Computed values

r2SCAN meta-GGA gives ZnWO4 (P2/c) (+2% biaxial strain in the (010) plane) a theoretical smallest direct gap of 3.297 eV.
HSE06 hybrid DFT predicts that K$_2$ZnCl$_4$ (No. 139) has a theoretical smallest direct gap of 5.099 eV.
HSE06 hybrid DFT gives rock salt MgSe (No. 225) (at 4.5 GPa) a theoretical smallest direct gap of 4.014 eV. In experiments on MgSe (zinc blende, F-43m) at ambient pressure, the band gap is 4.05 eV (300 K).
DD-RSH-CAM predicts that HfPbGe2O8 (Pmmm) has a theoretical smallest direct gap of 3.273 eV.
r2SCAN meta-GGA predicts that ordered CaS$_{0.75}$Se$_{0.25}$ (No. 221) has a theoretical smallest direct gap of 2.733 eV.
SCAN gives Ag$_2$GeS$_2$Te (No. 44) (lattice fixed to that of Ag$_2$SnS$_2$Te) (remark: doubtful: the gap is so narrow that the bands may be crossed or inverted) a theoretical smallest direct gap of 0.127 eV.
HSE03 gives Sr$_3$PbO$_4$ (No. 221) (lattice fixed to that of Sr$_3$CaO$_4$) a theoretical smallest direct gap of 1.908 eV.
rSCAN predicts that TiSiC$_2$ (No. 160) has a theoretical smallest direct gap of 1.650 eV.
HSE06 hybrid DFT predicts that Ga2S3 (Pbcn) has a theoretical smallest direct gap of 1.818 eV. As measured, Ga2S3 (Cc) has a band gap of 3.2 eV.
SCAN0 predicts that MgBeGe2P4 (I-4) has a theoretical smallest direct gap of 2.794 eV.
DFT (PBEsol) gives Ag$_2$Ga$_2$GeO$_6$ (No. 12) (at 6 GPa) a theoretical smallest direct gap of 1.100 eV.
DFT (PBEsol) predicts that Ca$_2$TiSnPN$_3$ (No. 6) (remark: doubtful: the gap is so narrow that the bands may be crossed or inverted) has a theoretical smallest direct gap of 0.097 eV.
mBJ gives Al$_2$GeS (No. 122) a theoretical smallest direct gap of 2.076 eV.
PBEsol+D3 predicts that the (11-20) RbCaCl$_3$ surface (No. 161) (3.8 Å thick layer) has a theoretical smallest direct gap of 4.815 eV.
r2SCAN meta-GGA gives KAcPH (No. 129) a theoretical smallest direct gap of 1.142 eV.
LAK predicts that YSb$_2$O$_4$Cl (No. 123) has a theoretical smallest direct gap of 2.166 eV.
DD-RSH-CAM gives CdGa$_2$SiN$_4$ (No. 121) (at 10 GPa) a theoretical smallest direct gap of 4.079 eV.
rVV10 gives C6H16O14 (P-1) a theoretical smallest direct gap of 5.054 eV.
DD-RSH-CAM gives CuAlSnSe$_4$ (No. 82) (-2% (001) biaxial strain) a theoretical smallest direct gap of 2.043 eV.
DFT-LDA predicts that ordered Cu$_2$Cd$_{0.5}$Hg$_{0.5}$I$_4$ (No. 38) has a theoretical smallest direct gap of 0.785 eV.
DD-r²SCANH predicts that LiF (No. 225) (-0.8% (110) biaxial strain) has a theoretical smallest direct gap of 15.63 eV. In the lab, unstrained LiF (Fm-3m) shows a band gap of 13.6 eV (direct).
MGGAC predicts that CaPdO$_3$ (No. 186) has a theoretical smallest direct gap of 2.492 eV.
DFT (PBEsol) gives TiGeO4 (I-4) a theoretical smallest direct gap of 4.345 eV.
r²SCAN+D3(BJ) gives C4H4GaI3N2 (P-1) (+1.6% biaxial strain in the (001) plane) a theoretical smallest direct gap of 2.565 eV.
DFT (PBEsol) gives brookite TiO$_2$ (shear strain of +2.25% between the [010] and [001] directions) a theoretical smallest direct gap of 2.360 eV. In experiments on unstrained TiO2 (brookite, Pbca), the band gap is 3.0 eV.
HSE06 hybrid DFT gives Si$_2$CO$_6$ (No. 5) a theoretical smallest direct gap of 8.335 eV.
DFT (PBEsol) gives CdHgS2 (R3m) (-0.75% biaxial strain in the (10-10) plane) (remark: doubtful: the gap is so narrow that the bands may be crossed or inverted) a theoretical smallest direct gap of 0.088 eV.
OFR2 predicts that Li4ZrS4 (I-42m) (remark: doubtful: the cell isn't fully relaxed) has a theoretical smallest direct gap of 3.353 eV.
HSE06 hybrid DFT gives Cs$_2$Cd$_2$OSe$_2$ (No. 12) a theoretical smallest direct gap of 2.510 eV.
B1WC gives SnClBr$_3$ (No. 9) a theoretical smallest direct gap of 2.784 eV.
DFT-LDA predicts that BeZnGeSiAs$_4$ (No. 82) has a theoretical smallest direct gap of 1.116 eV.
DD-RSH-CAM predicts that GaS (No. 166) (shear strain of +2.25% between the [11-20] and [0001] directions) has a theoretical smallest direct gap of 3.098 eV. Measurements on GaS (3-layer polytype, R-3m) find a band gap of 2.55 eV (film, room-temperature photoluminescence).